Simulation summary

R-phase BiFeO3 (uniaxial strain ε = -0.5% along [0001]) was studied in HSE06, where its lattice parameter a equals 5.580 Å, its lattice parameter c equals 13.91 Å, its calculated density equals 8.307 g cm⁻³, its average nearest-neighbor distance ⟨dNN⟩ equals 2.003 Å, its shortest Bi–neighbor distance in the first coordination shell equals 2.238 Å and its maximum first-shell bond length around bismuth equals 2.543 Å. Experimentally, unstrained BiFeO3 (R3c) has a density of 8.38 g/cm³ (bulk). Experimentally, unstrained BiFeO3 (rhombohedral perovskite, R3c) has a = 5.581, c = 13.876 Å (powder, calcined at 800 C, multiphase sample, XRD Rietveld).

HfTiNi2Ge4 (space group P4mm) was studied in r2SCAN, where its lattice parameter a equals 3.746 Å, its lattice parameter c equals 8.631 Å, its calculated density equals 8.696 g cm⁻³ and its average nearest-neighbor distance ⟨dNN⟩ equals 2.533 Å.

Within r2SCAN, Ca2PtAu (space group P4/mmm) (remark: doubtful: the k-mesh, or the interpolation on it, may be too coarse) is found to have a lattice parameter a of 3.544 Å and a lattice parameter c of 7.075 Å.

AlCl6Fr2Na (space group Fm-3m) was studied in r2SCAN, where its lattice parameter a equals 10.40 Å.

Within r2SCAN, HfSe (space group I41md) is found to have a lattice parameter a of 3.550 Å, a lattice parameter c of 12.29 Å, a calculated density of 11.04 g cm⁻³, an average nearest-neighbor distance ⟨dNN⟩ of 2.710 Å and a shortest interatomic contact of 2.710 Å.

Within r2SCAN, a Cl-on-Se substitution (ClSe) in a sheet of GaSe (1 of 18 replaced) is found to have a lattice parameter a of 3.781 Å, a thickness d from the bottommost to the topmost atom of 4.779 Å, a ⟨d⟩ from the doped site to its 3 NNs of 2.538 Å and a relative variation of the area per atom of 0.617 %.

InRbS2 (space group C2/c) was studied in HSE06+D3, where its lattice parameter a equals 10.963 Å, its b-axis length equals 10.962 Å, its lattice parameter c equals 15.441 Å and its lattice angle β equals 100.28 degrees. Experiment gives InRbS2 (C2/c) a = 11.065, b = 11.064, c = 15.58 Å (single crystal, 153 K, single-crystal X-ray diffraction, on the paper's own axes).